Computed values

Task: estimate the r²SCAN with HSE06 band edges result for Ho on AlGaAs2(110) (remark: this method failed a lab check: a barrier's change between two contacts on one III–V crystal; this method failed a lab check: a barrier's change between two nitrides or other such compounds on Si or Ge; 4f levels left out).
Answer: n-SBH 0.547 eV and p-SBH 1.19 eV

Task: estimate the r2SCAN result for the Sr2AuSb (331) surface (No. 225).
Answer: surface energy σ 0.57 J/m2

Task: estimate the r2SCAN result for sulvanite-type copper tantalum sulfide.
Answer: wavenumber of the most intense infrared band 413 1/cm, integrated intensity of the strongest infrared absorption band 409 km/mol, total infrared intensity 436 km/mol and ω_LO,max 422 1/cm

Task: estimate the r2SCAN result for BaRh2In3 (No. 63).
Answer: density of electronic states at ε_F 0.45 per eV per atom

Task: estimate the r2SCAN result for Si-site Cu in Sc5Si3 (No. 193) (1 out of 12).
Answer: lattice parameter a 7.888 Å, unit-cell parameter c 5.832 Å, average distance from the dopant site to its 11 nearest neighbors 2.958 Å and lattice volume change on a per-atom basis 0.115 %

Task: estimate the HSE06 result for calcium ferrate(IV) (CaFeO3) (No. 167).
Answer: maximum absolute local magnetic moment on Fe (atomic-sphere integration) 3.51 μB
When CaFeO3 (Pnma) is measured, the ordered moment is 3.5 μB (for Fe, the larger of two Fe moments, in a spiral model, at 15 K, by neutron diffraction, on a powder).

Task: estimate the r2SCAN result for the K4UO2(PO4)2 (001) surface (No. 137).
Answer: surface energy σ 0.42 J/m2

Q: What does r²SCAN+rVV10 give for C20H26Cl4F2N8P4 (P-1)?
A: The per-atom electron population of the occupied C(2p) states is 2.8, the barycentre of the filled part of the C 2p band referenced to the valence band edge E_v is -5.07 eV, the per-atom electron population of the occupied H(1s) states is 0.7, the barycentre of the filled part of the H 1s band referenced to the valence band edge E_v is -5.43 eV, the per-atom electron population of the occupied P(3p) states is 1.5 and the barycentre of the filled part of the P 3p band referenced to the valence band edge E_v is -6.81 eV.